Simulation summary

Within r2SCAN shifted to the HSE06 gap, SrBiPuO6 in P-31c is found to have a static refractive index n(0) of 2.27, an optical dielectric constant of 5.15, an optical constant n at 589 nm of 2.44, a birefringence in the long-wavelength limit of 0.316, a double refraction for 589 nm light of 0.431 and a constringence of 7.0.
Ga1 Ir1 Mn1 Zn1 in F-43m was studied in r2SCAN + spin-orbit coupling, where its orbital moment per Mn atom (M ∥ a) equals 0.030 μB, its orbital moment per Ir atom (M ∥ a) equals 0.011 μB and its orbital moment per Ga atom (M ∥ a) equals 0.002 μB.
When RuGe (P213) is measured, the band gap is 0.15 eV (B20 cubic, ceramic, electrical resistivity). FeSi-type RuGe was studied in evGW0 from r2SCAN, where its evGW0 direct band gap equals 0.44 eV.
Within DFT (PBEsol), Ba1 Ga2 N4 Zn2 in P42/m is found to have a K_0 of 137 GPa.
K2ZnSi2O6 in C2221 was studied in DFT (r2SCAN), where its highest thickness-shear piezoelectric coupling K² equals 1.8 %, its maximum effective transverse piezoelectric coefficient e_31,f equals 0.24 C m⁻² and its maximum energy harvesting figure of merit equals 0.89 GPa.
Within r2SCAN with HSE06 band edges, interstitial F in wurtzite GaN in P63mc (in the growth that favours it most) is found to have a defect formation energy with E_F halfway between the VBM and CBM of 4.03 eV.
Within DFT (r2SCAN), In1 La2 Pd3 Si4 in P-4m2 is found to have an indium 5s occupation number per atom of 0.9, an indium 5s band centre (filled states only, Fermi level at zero) of -7.01 eV, an indium 5p occupation number per atom of 2.1, an indium 5p band centre (filled states only, Fermi level at zero) of -4.21 eV, a silicon 3p occupation number per atom of 2.8 and a silicon 3p band centre (filled states only, Fermi level at zero) of -3.30 eV.
S1 Se1 Zr1 in P21/m (at 600 K) was studied in r2SCAN+rVV10, where its size of cubic forces relative to harmonic forces in per cent for classical thermal motion equals 25, its four-phonon share of heat-carrying phonon scattering in per cent equals 14 and its wave-like tunneling share of κ_L in percent equals 5.
alpha-Sn (+1% biaxial strain in the (110) plane, other dimensions held) was studied in GFN1-xTB (tight binding), where its lowest zone-center optical phonon frequency (negative if imaginary) equals 208.3 cm⁻¹.
Within r2SCAN+U, La5 Mo2 O12 in C2 is found to have a V/N of 15.5 A^3/atom.
O4 P1 Zr1 in Cm (at 300 K) was studied in DFT (r2SCAN), where its median heat-carrier speed in the most thermally conductive direction equals 2.9 km/s and its median relaxation time of heat-carrying phonons along the highest-κ direction equals 6.6 ps.
Within DFT (r2SCAN), As3 Ga1 In5 Sb3 in Cm is found to have a mass density of 5.553 g/cm3, an average nearest-neighbour interatomic distance of 2.670 Å, an a-axis length of 19.25 Å, a unit cell dimension b of 4.429 Å, a length of lattice vector c of 8.896 Å and a lattice angle β of the conventional cell of 103.4 deg.